EuMnRhGe2 (I-4m2) by HSE06 => computed electronic band gap 0.00 eV
Zr3FeCu (C2/m), (110) surface, 9.1 Å film by r2SCAN => computed electronic band gap 0.00 eV
Ba5Ca2Nb3O15 (I4/m) by HSE06 => computed electronic band gap 0.00 eV
monoclinic AuSr2Ba4 (C2/m) by r2SCAN => computed electronic band gap 0.00 eV
Ba2AgAs (Fm-3m) by HSE06 => computed electronic band gap 0.49 eV
tetragonal Pt5ScP (P4/mmm) by r2SCAN => computed electronic band gap 0.00 eV
rhombohedral strontium carbide (SrC2) (R-3m) by HSE06 => computed electronic band gap 0.19 eV
tetragonal AlOs6Si (P4/mmm) by LDA => computed electronic band gap 0.00 eV
orthorhombic Rh3V2 (Immm), under 16 GPa by vdW-DF-cx => computed electronic band gap 0.00 eV
orthorhombic ordered Ba0.5Sr0.5Mg3Ag2 (Pmmm), superlattice period 1 + 1 by WC => computed electronic band gap 0.00 eV
KPuO(AsO4) (C2/c) by r2SCAN+U => computed electronic band gap 1.43 eV
rhombohedral MnPbIn2Cl6 (R-3) by MS2 => computed electronic band gap 2.11 eV
β-silver metavanadate (Cm) by an optimally tuned hybrid with spin-orbit coupling => computed electronic band gap 3.55 eV
Cs3BP2 (C2/c) by HSE06 => computed electronic band gap 2.50 eV
rhombohedral BaNa4P2 (R-3m) by optB88-vdW => computed electronic band gap 0.97 eV
Sr4PbSe5 (I4/mmm), on the lattice of Sr4PbS5 by TASK => computed electronic band gap 2.10 eV
monoclinic TaTeSe (P21/m) by HSE06 => computed electronic band gap 0.00 eV
monoclinic TaZnLaCaO6 (Cm) by r2SCAN => computed electronic band gap 4.25 eV
orthorhombic MgTe2O5 (Pbcn) by HSE06 => computed electronic band gap 3.37 eV
gurimite (barium orthovanadate) by LDA => computed electronic band gap 3.67 eV; vs experiment: optical gap 4.0 eV (rhombohedral, fundamental absorption boundary, optical absorption)
triclinic C10H12As2O4 (P-1) by LDA => computed electronic band gap 3.74 eV
cubic RuMo2 (Fd-3m) by PBEsol => computed electronic band gap 0.00 eV
rhombohedral NbAl2Hf2N5 (R-3m) by HISS => computed electronic band gap 0.00 eV
PbRe2O8 (P31m) by r2SCAN => computed electronic band gap 4.14 eV
cubic aluminum niobate (AlNbO4) (F-43m), under 6 GPa by DD-r2SCANH => computed electronic band gap 9.29 eV
tetragonal SrNa2SbF (P4/mmm), constrained to the Na2SrBiF lattice by r2SCANh => computed electronic band gap 1.80 eV
cubic RhMgTe (F-43m) by r2SCAN => computed electronic band gap 0.00 eV
(11-20) trigonal Cs3Cl2Br surface (P-3m1), 9.9 Å thick film by r2SCAN => computed electronic band gap 4.61 eV
BaHg3Sc2Os2O12 (Pn-3) by HSE06 => computed electronic band gap 1.48 eV
monoclinic FeC2N2S2 (C2/m), under uniaxial strain of +0.75% in the [100] direction by HISS (remark: not the ground state) => computed electronic band gap 3.64 eV; vs experiment: unstrained FeC2N2S2 (C2/m): band gap 3.2 eV (powder, diffuse reflectance)
orthorhombic MnMgLi5N4 (Pmmn) by r2SCANh => computed electronic band gap 1.61 eV
K2(N3)Br (P4/mbm) by HSE06 => computed electronic band gap 5.06 eV